First-principles data

VAg2 (#63) by DFT-r2SCAN (remark: not the ground state; doubtful) → bulk modulus B 93 GPa
Ta4C3P (R-3m) by DFT-HSE06 → bulk modulus B 294 GPa
Sc4C2BiP (#187) by DFT-r2SCAN → bulk modulus B 100 GPa
Na2CaI4 (#65) by r2SCAN+rVV10 → bulk modulus B 14 GPa
C8H24Cl2N4 (#14) by r2SCAN+rVV10 → bulk modulus B 12 GPa
Ca2NiIn8 (P4/mmm) by DFT-r2SCAN → bulk modulus B 52 GPa
Mn2RhTe6 (#14) by DFT-r2SCAN → bulk modulus B 49 GPa
MgRh3Al2 (#164) by DFT-r2SCAN → bulk modulus B 185 GPa
SrSb4Te6I2 (C2221) by DFT-r2SCAN → bulk modulus B 12 GPa
tetragonal Y2Ge2O7 by DFT-r2SCAN → bulk modulus B 147 GPa
Pd2CuIn (P4/mmm) by MACE-MPA-0 (machine-learned potential) → bulk modulus B 129 GPa
Gd2GeO5 (Pnma) by DFT-r2SCAN → bulk modulus B 146 GPa
TaWNb4 (#65) by DFT-PBEsol → bulk modulus B 205 GPa
BaSrMgSi2O7 (#4) by DFT-r2SCAN → bulk modulus B 92 GPa
LiFeGe (#11) by DFT-r2SCAN → bulk modulus B 64 GPa
Ni2Al (#62) by DFT-r2SCAN → bulk modulus B 191 GPa
EuOs4B4 (#86) by DFT-r2SCAN → bulk modulus B 260 GPa
Si3Ni2 (I4/mmm) by DFT-PBEsol → bulk modulus B 158 GPa
Cd2LaS3 (#164) by DFT-HSE06 → bulk modulus B 56 GPa
Ti6C5 (#12) by DFT (LDA) → bulk modulus B 231 GPa
LaPO4 (#14) by HSEsol → bulk modulus B 121 GPa; vs observed: bulk modulus 125 GPa (single crystal, high-pressure single-crystal X-ray diffraction)
SrPdPt2O6 (#65) by SevenNet-0 (machine-learned potential) → bulk modulus B 167 GPa
BaSr2Al3Sn3H3 (#146) by DFT-PBEsol → bulk modulus B 43 GPa
Ti3OsIr (#123) by DFT-r2SCAN → bulk modulus B 217 GPa
Mn7FeO10Cl3 (#225) by r2SCAN+U → bulk modulus B 136 GPa
Pd2SbTe3 (#164) by DFT-r2SCAN → bulk modulus B 59 GPa
AuAlSn (#131), superlattice, 1/1 stacking by SevenNet-l3i5 (machine-learned potential) → bulk modulus B 80 GPa
Ti3WAl2 (P-3m1) by DFT-HSE06 → bulk modulus B 158 GPa
InSi23 (#223) by DFT-r2SCAN → bulk modulus B 83 GPa
Cu3TaNbO8 (#1) by DFT-r2SCAN → bulk modulus B 122 GPa
cubic Rb2TeBr6 by r2SCAN+rVV10 → bulk modulus B 17 GPa; vs observed: bulk modulus 15.2 GPa (by x-ray diffraction under pressure, on a powder)
FeRh4ZnAl2 (#123) by DFT-r2SCAN → bulk modulus B 213 GPa